Fm-3m NaBr(100) on Pa-3 PtP2(100) | r2SCAN+rVV10 with HSE06 band edges | ΔE$_v$ (NaBr relative to PtP$_2$): -1.82 eV | ΔE$_c$ (NaBr relative to PtP$_2$): 1.76 eV
Bi$_2$GeO$_5$ (Cmc2$_1$), nitrogen at the oxygen position, site 4a at 0 0.42 0.77 | r2SCAN with HSE06 band edges | no-phonon line energy for electron trapping by the defect in charge state 0: 2.46 eV | lattice relaxation energy for electron capture by the 0 charge state: 0.66 eV | ⟨ħω⟩ (e⁻ capture, initial q = 0): 62 meV | Huang–Rhys factor (lower bound) for electron capture in the 0 charge state: 10.7 | classical electron capture barrier ΔE$_b$ (initial charge 0): 1.22 eV | vertical emission energy for radiative electron capture by the 0 state: 1.80 eV
NbTaLi$_2$O$_6$ (R3) | r2SCAN meta-GGA | ab-plane hole mass: 2.9 m_0 | m$_h$* along c: 3.9 m_0
Al$_2$Pd$_4$ScY (P$\bar{6}$m2) | r2SCAN meta-GGA | electric field gradient (EFG) V$_{zz}$ at aluminum nuclei: 3.33 ×10²¹ V/m² | asymmetry parameter η of the Al EFG tensor: 0.00 | modulus of the aluminum nuclear quadrupole coupling e²Qq/h: 11.8 MHz | max. NQR freq. (Al): 3.55 MHz
ferroelectric TaLiO$_3$ (R3c) | r2SCAN meta-GGA | heat of formation: -2.94 eV/atom [observed: formation enthalpy = -1416 kJ/mol (rhombohedral, powder, 298 K, oxide melt solution calorimetry with thermochemical cycle)]
Pb7PdZr8O24 (Cm) | B3LYP | volume: 15.0 Å³ per atom
Zn$_2$Pd$_3$La$_2$ (C2/m) | r2SCAN meta-GGA | Zn 3d orbital occupancy per atom: 9.9 | occupied Zn 3d band center relative to the Fermi level: -7.38 eV
GaOF (Pmmn) | r2SCAN+rVV10 | compression modulus: 81 GPa
InCuMg$_4$ (C2/c) | r2SCAN meta-GGA | real part of the dielectric function at 633 nm: -26 | ε″(633 nm): 21
AlIn$_2$P$_2$As (I$\bar{4}$m2) | GFN1-xTB (tight binding) | minimum optical phonon frequency ω$_{min}$ at the Γ point (imaginary modes negative): 31.99 cm-1
ScZrSb (I4/mmm) | r2SCAN meta-GGA | wavelength of the reflectance dip: 500 nm | reflectivity at the dip wavelength: 38 %
P4/nmm NaMgAs(001) on Fdd2 Sr3As4(010) | r2SCAN+rVV10 | separation work: 0.446 J/m² | closest atomic contact across the interface: 2.83 Å | potential step due to the interface dipole: -0.589 eV
InSrTlF$_6$ (Imma) | r2SCAN shifted to the HSE06 gap | optical absorption edge at 1 μm⁻¹ (direct transitions only): 5.98 eV | theoretical optical absorption onset relative to E$_g$: 0.07 eV | optical absorption edge at 10 μm⁻¹ (direct transitions only): 6.13 eV | optical absorption coefficient for vertical transitions at a wavelength of 589 nm: 0.00 per μm | ideal solar cell efficiency for a 0.5 μm thick absorber with direct absorption only: 0.0 %
IrPtNiO$_6$ (P$\bar{3}$1c), (10$\bar{1}$0) face, outermost layer PtO$_2$ (out of PtIrO$_4$), subsurface IrO$_2$ (out of PtIrO$_4$) and Ni$_2$O$_4$ | r2SCAN meta-GGA | on-site magnetic moment μ of the outermost Ir atoms: 0.33 μ_B | on-site magnetic moment μ of the outermost Ni atoms: 1.44 μ_B
C$_4$H$_{20}$FO$_4$P (I4$_1$/a) | r2SCAN+rVV10 | mean net atomic charge of C from Bader analysis: -0.79 e | mean net atomic charge of H from Bader analysis: 0.31 e | mean net atomic charge of P from Bader analysis: 2.88 e | mean net atomic charge of O from Bader analysis: -1.29 e | mean net atomic charge of F from Bader analysis: -0.82 e
BaRu2O6 (P-31m), double counting: following, kelvin: 600 | r2SCAN+DMFT at 600 K | magnetic-ion share of the DMFT DOS at the gap edge where that share is smaller (0 if gapless or if a wide band sets the gap): 0.00 %
PtTiSr (P4/nmm) | r2SCAN meta-GGA | reflectance at a wavelength of 450 nm: 42 % | reflectance at a wavelength of 550 nm: 43 % | reflectance at a wavelength of 633 nm: 46 % | reflectance at a wavelength of 650 nm: 46 %
C3H10Cl5Hg2N (P-1) | r2SCAN+rVV10 shifted to the HSE06 gap | optical absorption edge at 1 μm⁻¹ (direct transitions only): 4.27 eV | theoretical optical absorption onset relative to E$_g$: 0.11 eV | optical absorption edge at 10 μm⁻¹ (direct transitions only): 4.82 eV | optical absorption coefficient for vertical transitions at a wavelength of 589 nm: 0.00 per μm | ideal solar cell efficiency for a 0.5 μm thick absorber with direct absorption only: 0.0 %
CoSeO₄·H₂O (C2/c) | r2SCAN+U | vibrational contribution to the free energy at 50 K: 128 meV atom⁻¹ | vibrational contribution to the free energy at 100 K: 126 meV atom⁻¹ | vibrational contribution to the free energy at 200 K: 118 meV atom⁻¹ | vibrational contribution to the free energy at 298 K: 104 meV atom⁻¹ | vibrational contribution to the free energy at 600 K: 32 meV atom⁻¹ | vibrational contribution to the free energy at 1000 K: -112 meV atom⁻¹
γ-LiFeO2 (I41/amd) | r2SCAN+U | shear elastic modulus: 90.2 GPa | elastic modulus (E): 223 GPa | Poisson's coefficient ν: 0.23 | calculated density: 4.40 g/cc | hydrostatic bulk modulus: 129 GPa | elastic anisotropy index Aᵁ: 0.91 [observed: LiFeO2 (cubic, Fm-3m): density = 4.368 g/cm³ (single crystal); LiFeO2 (disordered rock salt, Fm-3m): bulk modulus = 152.8 GPa (300 K, synchrotron powder XRD)]
tetragonal WBaO$_4$, vacancy on the oxygen sublattice | r2SCAN with HSE06 band edges (remark: further charges may be stable) | number of unpaired electrons in the +2 charge state: 0.00 | number of unpaired electrons in the 0 charge state: 0.00 | number of unpaired electrons in the -1 charge state: 1
Y$_2$GeSe (I4$_1$/amd) | HSE06 hybrid DFT | theoretical bandgap: 0.00 eV
Bi$_3$PtPd$_4$Ba$_2$ (P$\bar{4}$m2) | r2SCAN+rVV10 | ρλ along the worst axis: 43.1 ×10⁻¹⁶ Ω m²
langasite-type Zn$_3$La$_3$Ge$_2$SbO$_{14}$ | r2SCAN meta-GGA | mean La Bader volume: 19.3 Å³ | mean Zn Bader volume: 9.8 Å³ | mean Ge Bader volume: 8.3 Å³ | mean Sb Bader volume: 9.0 Å³ | mean O Bader volume: 14.4 Å³
Hf2Si (P63/mmc) | r2SCAN meta-GGA | mean net atomic charge of Hf from Bader analysis: 0.84 e | mean net atomic charge of Si from Bader analysis: -1.68 e
NiSiGe (F$\bar{4}$3m) | PET-OMat-S (machine-learned potential) | Hill-averaged shear modulus G$_H$: 29.97 GPa | Young's modulus (Voigt–Reuss–Hill average): 83.54 GPa | elastic stiffness c11: 174.6 GPa | elastic stiffness c12: 109.5 GPa | elastic stiffness c44: 28.33 GPa | Poisson's ratio ν$_H$ in the Hill approximation: 0.394
ZnAs2F12 (P-1), sheet, 2 layers | HSE06+D3 | cleavage energy E$_{cl}$: 0.14 J/m²
As$_3$Se$_4$ (C2/m) | r2SCAN+rVV10 | calculated density: 5.54 g/cc | E$_{compound}$ − E$_{competing}$ phases: 123 meV atom⁻¹ | cohesion energy: 2.86 eV/atom | DOS(E$_F$): 0.23 per eV per atom
AlGa$_4$N$_2$As$_3$ (R3m), +2% uniaxial strain along [1-100] | SevenNet-l3i5 (machine-learned potential) | energy relative to the unstrained structure: 1.125 meV atom⁻¹ | applied uniaxial stress (σ > 0 for tension): 0.801 GPa
AuLa$_4$O$_7$ (C2/m) | r2SCAN meta-GGA | N(E$_F$): 0.037 per eV per atom
MnBiS$_2$Br (C2/m), at 300 K | r2SCAN meta-GGA | phonon frequency below which 50% of the heat is carried for a grain size of 100 nm: 43 cm-1 | phonon frequency below which 90% of the heat is carried for a grain size of 100 nm: 147 cm-1
VBiNaCl$_6$ (P$\bar{3}$1c) | r2SCAN+U+rVV10 | VB effective density of states at room temperature: 3.6e+20 cm⁻³ | valence-band separation E$_{v1}$ − E$_{v2}$ within the VBM spin channel: 0.00 eV | energy offset to the valence-band maximum of the other spin channel: 1.93 eV